Calculated properties

compound & symmetry & case & functional & remark & result & lab value \\
\hline
Ba$_6$Ag$_2$Zn & #69 & - & r²SCAN+rVV10 & - & states at the Fermi level per eV per atom of its element (Ba 5d) 1.06; states at the Fermi level per eV per atom of its element (Ag 4d) 0.043; states at the Fermi level per eV per atom of its element (Zn 3d) 0.008 & - \\
FeTaO$_4$ (iron orthotantalate) & #22 & - & N12 & - & formation energy -2.06 eV per atom & - \\
Ba2Pt3Ge3 & P63/mcm & (0001) surface & r²SCAN+rVV10 & - & surface energy 0.67 J/m² & - \\
KAlVBr6 & P-31c & - & r²SCAN+U+rVV10 & - & mean electron effective mass 0.75 electron masses & - \\
Rh$_5$Pt$_6$In & #65 & - & r2SCAN & - & volume 15.0 Å³ per atom & - \\
Ruddlesden-Popper dibarium stannate & #139 & (100)-oriented surface, film 10.4 angstroms in thickness & MS1 & doubtful: it includes the strain energy of another functional's geometry & surface energy 0.87 J/m² & - \\
Ta$_2$CoAl$_3$ & #166 & [11$\bar{2}$0] axis strained uniaxially by +1% & HSE06 & - & lowest optical phonon at the zone centre (negative if imaginary) 103.0 cm⁻¹ & - \\
BiTaO4 & Pnna & - & LAK & - & calculated least direct gap 3.56 eV & BiTaO4 (P-1): band gap = 2.77 eV (powder, UV-visible diffuse reflectance) \\
C$_{10}$H$_6$Cl$_2$N$_2$O$_2$ & #14 & - & r²SCAN+rVV10 & - & electron density of states mass 2.6 m_e; effective density of conduction states at 300 K 1.1e+20 per cm³; distance to the next conduction band 0.00 eV; hole mass 3.0 m_e; hole density of states mass 5.3 m_e; effective density of valence states at 300 K 3.1e+20 per cm³ & - \\
BaRh$_2$SiS$_6$ & #2 & - & HSE06 & - & calculated band gap 2.06 eV & - \\
Ag$_2$In & #187 & substitutional Al impurity at the In site (site 1 of 3), 1 of 16 replaced & PET-OMat-S (machine-learned potential) & - & substitution energy -0.06 eV & - \\
CaAl$_2$O(BO$_3$)$_2$ & #167 & - & r2SCAN & - & volume 13.1 Å³ per atom & - \\
La$_2$MgZn$_4$In$_3$ & #115 & - & r2SCAN & - & electrons per atom (filled shells, La 5d) 2.4; band centre from the Fermi level (filled shells, La 5d) -1.79 eV; electrons per atom (filled shells, La 4f) 0.1; band centre from the Fermi level (filled shells, La 4f) -1.29 eV; electrons per atom (filled shells, Zn 3d) 10; band centre from the Fermi level (filled shells, Zn 3d) -7.44 eV & - \\
HfNiCuAl & P-3m1 & - & LDA & doubtful: it includes the strain energy of another functional's geometry & formation energy -0.52 eV per atom & - \\
C7H2F4N2O & P21/c & - & r²SCAN+rVV10 & - & field gradient Vzz (O) 12.2 ×10²¹ V/m²; field gradient's asymmetry (O) 0.79; quadrupole coupling size (O) 7.55 MHz; highest NQR line (O) 2.07 MHz & - \\
CaAl$_2$Si$_2$O$_8$ (CAS2) & #165 & - & r2SCAN & - & distance to the next valence band 0.00 eV & - \\
Ni$_8$Al & #139 & (001)-oriented surface, film 3.5 angstroms in thickness & PBEsol & - & work function 5.03 eV & - \\
Y2HfGa2 & P4/mbm & (100) surface, 10.9 Å film & HSE06 & - & density of states within about 0.2 eV of the Fermi level 0.729 states/eV per atom & - \\
PbTa3S6 & P63/mcm & - & r2SCAN & - & daylight through a 10 nm film 49 %; width of hyperbolic range 0.15 eV; mean interband ε2 from 800 to 2500 nm 1.1 & - \\
La$_2$Pd$_2$S$_5$ & #12 & - & r²SCAN+rVV10 & - & formation energy -1.55 eV per atom & - \\
Sr$_3$MgGa$_3$ & #63 & - & r2SCAN & - & states at the Fermi level per eV per atom of its element (Sr 4d) 0.59; states at the Fermi level per eV per atom of its element (Ga 4s) 0.035; states at the Fermi level per eV per atom of its element (Ga 4p) 0.74 & - \\
CdGaSbSe & #160 & electron carriers & r²SCAN with spin–orbit coupling & The undoped crystal's own electrons and holes change the coefficient by 10 μV/K or more up to 10¹⁸ per cm³ at 900 K, and the second set's often at heavier doping and lower temperature too. Those values hang on the gap, and on giving electrons and holes the same relaxation time. r2SCAN usually makes a gap too narrow. HSE06 gives these bands a gap of 0.74 eV & Seebeck coefficient at 300 K (doping 1e+18 per cm³) -152 μV/K; Seebeck coefficient at 300 K (doping 1e+19 per cm³) -52 μV/K & - \\
MnCoPtAl & #216 & - & PBEsol & - & volume 12.9 Å³ per atom & - \\
CsGdSeS & #186 & - & r²SCAN+rVV10 & - & quadrupole coupling size (Gd) 143 MHz; highest NQR line (Gd) 71.7 MHz; field gradient Vzz (Se) 0.50 ×10²¹ V/m²; field gradient's asymmetry (Se) 0.04; field gradient Vzz (S) -0.35 ×10²¹ V/m²; field gradient's asymmetry (S) 0.04 & - \\
AlSbO$_3$ & #148 & - & r²SCAN+rVV10 & - & electron mass (in the ab plane) 0.87 m_e; electron mass (along c) 3.8 m_e & - \\
Ag$_2$BeSiSe$_4$ & #82 & - & r2SCAN & - & refractive indices for light polarised (across c) 2.651; refractive indices for light polarised (along c) 2.561 & - \\
KAg2ZrF8 & P-1 & - & r2SCAN & - & nearest neighbours (Zr–F) 2.01 Å; nearest neighbours (Ag–F) 2.15 Å; nearest neighbours (K–F) 2.62 Å & - \\
Au$_6$ZnGa$_2$ & #12 & - & r2SCAN & - & absorption of a small sphere in water (400 to 700 nm) 17 μm²/μm³; absorption of a small sphere in water (700 to 1350 nm) 2.3 μm²/μm³ & - \\
RbGdS$_2$ & #166 & - & r²SCAN+rVV10 & - & formation energy -2.14 eV per atom & - \\
PbS (lead monosulfide) & #11 & at 6 GPa & r2SCAN & - & lowest optical phonon at the zone centre (negative if imaginary) 35.98 cm⁻¹ & - \\
CsSrMn2I8 & P-3 & - & r²SCAN+U+rVV10 & - & sizes of spin moments (with spin-orbit coupling, Mn) 4.43 μB; net spin moment (with spin-orbit coupling) 9.09 μB per formula unit & - \\
MoFeP & #62 & - & r2SCAN & - & volume 11.9 Å³ per atom & - \\